Computed values

formula	space group	system	functional	remark	result	experimental value
Sr<sub>17</sub>Ca<sub>12</sub> intermetallic	I-43m	-	r2SCAN	-	volume magnetization μ<sub>0M</sub> 0.006 T	-
bismuth chromium sulfide Bi<sub>2</sub>CrS<sub>4</sub>	P-1	-	r2SCAN+rVV10	-	average volume per atom 23 Å^3/atom	-
La<sub>3</sub>Ir<sub>2</sub>Cu<sub>3</sub> intermetallic	Cmcm	-	r2SCAN	-	Cu–Cu nearest-neighbor distance 2.40 Å; Ir–Cu nearest-neighbor distance 2.52 Å; La–Ir nearest-neighbor distance 3.02 Å	-
WCu5Al4	P4/mmm	on the lattice of WRu5Al4	OFR2	-	N(E) within ~0.2 eV of E<sub>F</sub> 0.303 states/eV per atom	-
indium aluminum nitride InAl<sub>4</sub>N<sub>5</sub>	R-3m	+1.6% biaxial strain in the (0001) plane, other dimensions held	r2SCAN	-	average nearest-neighbor distance 2.087 Å; d<sub>min</sub>(In–first shell) 2.268 Å; longest In–X distance (X = first-shell neighbor) 2.268 Å	-
barium strontium aluminum arsenide BaSr<sub>2</sub>Al<sub>2</sub>As<sub>4</sub>	C2/m	-	HSE06	-	calculated minimum direct band gap 0.98 eV; calculated band gap including spin-orbit coupling 0.81 eV	-
RuSn intermetallic	Pm-3m	-	WC	without LO-TO splitting	ω<sub>max</sub>(Γ) 163 1/cm	-
nickel gallium selenide Ni<sub>5</sub>GaSe<sub>8</sub>	F-43m	-	r2SCAN	-	mean Bader effective charge Q<sub>B</sub> of Ni 0.59 e; mean Bader effective charge Q<sub>B</sub> of Ga 1.02 e; mean Bader effective charge Q<sub>B</sub> of Se -0.49 e	-
lanthanum rhodium palladium antimonide La<sub>2</sub>RhPd<sub>4</sub>Sb<sub>3</sub>	P-4m2	-	r2SCAN	-	average volume per atom 22 Å^3/atom	-
L12 NiPt<sub>3</sub>	Pm-3m	-	r2SCAN	-	mean CLTE (1000 K) 12.3 ppm/K; mean CLTE (1300 K) 12.5 ppm/K	-
Ba<sub>2</sub>SeF<sub>2</sub>	I4/mmm	-	HSE06	-	calculated electronic band gap 3.8 eV	-
Ag<sub>2</sub>CuSbS<sub>4</sub>	I-42m	-	r2SCANh	-	average volume per atom 22 Å^3/atom	-
Al4SiC4	P63mc	+3% uniaxial strain along [1-100]	MS2	-	average volume per atom 11 Å^3/atom	unstrained Al4SiC4 (P63mc): volume = 11.20 Å³/atom (298 K, diffraction)
MoCuAl<sub>2</sub> intermetallic	Cmmm	-	r2SCAN	-	E<sub>form</sub> -0.2 eV per atom	-
scandium palladium germanide Sc<sub>5</sub>Pd<sub>4</sub>Ge<sub>6</sub>	Immm	-	r2SCAN	-	Sc 3d PDOS at E<sub>F</sub> (states/eV/Sc atom) 0.44; Pd 4d PDOS at E<sub>F</sub> (states/eV/Pd atom) 0.12; Ge 4s PDOS at E<sub>F</sub> (states/eV/Ge atom) 0.007; Ge 4p PDOS at E<sub>F</sub> (states/eV/Ge atom) 0.15	-
barium indium selenide BaIn<sub>2</sub>Se<sub>4</sub>	Fddd	Ba antisite on the In site, site 32h at 0.09 0.3 0.25	r2SCAN+rVV10 with HSE06 band edges	further charges may be stable	ZPL energy for electron capture by the 0 charge state 1.64 eV; relaxation energy E<sub>rel</sub> (electron capture, initial charge 0) 0.52 eV; avg. phonon energy (e⁻ capture at q = 0) 18 meV; lower-bound estimate of the Huang–Rhys parameter S for electron trapping in charge state 0 28.2; configuration-coordinate crossing-point barrier for electron capture by the 0 charge state 0.60 eV; peak emission energy E<sub>em</sub> for electron capture at charge 0 (if radiative) 1.12 eV	-